| Formula | Symmetry | Case | Functional | Remark | Volume per atom [Å³ per atom] | observed |
|---|---|---|---|---|---|---|
| InAlSb2 | R3m | -1.5% biaxial strain in the (0001) plane | DFT-LDA | - | 30.6 | - |
| Mn4(PO4)3 | Cc | - | r2SCAN+U | - | 11.8 | - |
| ZrPdGe | Pnma | - | r²SCAN | - | 17.1 | - |
| LuTa₃O₉ | P2₁/m | - | r²SCAN | - | 12.1 | - |
| AgNi₂TeO₆ | P1 | - | r2SCAN+U | - | 11.3 | - |
| La₃InSn₄ | Fmm2 | - | r²SCAN | - | 29.7 | - |
| LaPdSi₃ | I4mm | - | r²SCAN | - | 18.4 | - |
| Cs4ICl3 | Cmmm | - | r2SCAN+rVV10 | - | 45.2 | - |
| AuNiS₂ | R3̄m | - | SevenNet-l3i5 (machine-learned potential) | - | 17.6 | - |
| PbSiAsO₆ | P312 | - | r2SCAN+rVV10 | - | 11.1 | - |
| Ru₂GeGa | P4/mmm | - | r²SCAN | - | 13.5 | - |
| Si₅C | I4̄m2 | - | OFR2 | - | 16.4 | - |
| Hf4Fe3Co | Pmmm | - | DFT-LDA | doubtful | 14.4 | - |
| V₀.₁₂₅Ge₀.₈₇₅O₂ | P4₂/mnm | random solid solution | r2SCAN+U | - | 9.4 | - |
| Ba₂Pt₄InSb₃ | P4̄m2 | - | r²SCAN | - | 24.2 | - |
| C49 TiSi2 | Cmcm | +4.5% uniaxial strain along [001] | HSE | - | 14.3 | unstrained TiSi2 (Fddd): volume = 14.14 Å³/atom (diffraction) |
| Rb₂HfW₃O₁₂ | R3̄m | - | r²SCAN | - | 15.6 | - |
| Cd₄ZnS₄Se | R3m | - | DFT-LDA | - | 23.9 | - |
| Rb2HgPuO6 | C2/m | - | r²SCAN | - | 17.3 | - |
| AuNi2Si | I4/mcm | - | GGA-PBEsol | - | 12.5 | - |
| CaCuN | C2/c | - | r²SCAN | - | 15.4 | - |
| Sc3In2N5 | R-3m | - | BEEF-vdW | - | 12.2 | - |
| Fe2Co3Al | P-3m1 | - | r²SCAN | - | 11.4 | - |
| Ta3NbO10 | Cm | at 4 GPa | TM | - | 13.7 | - |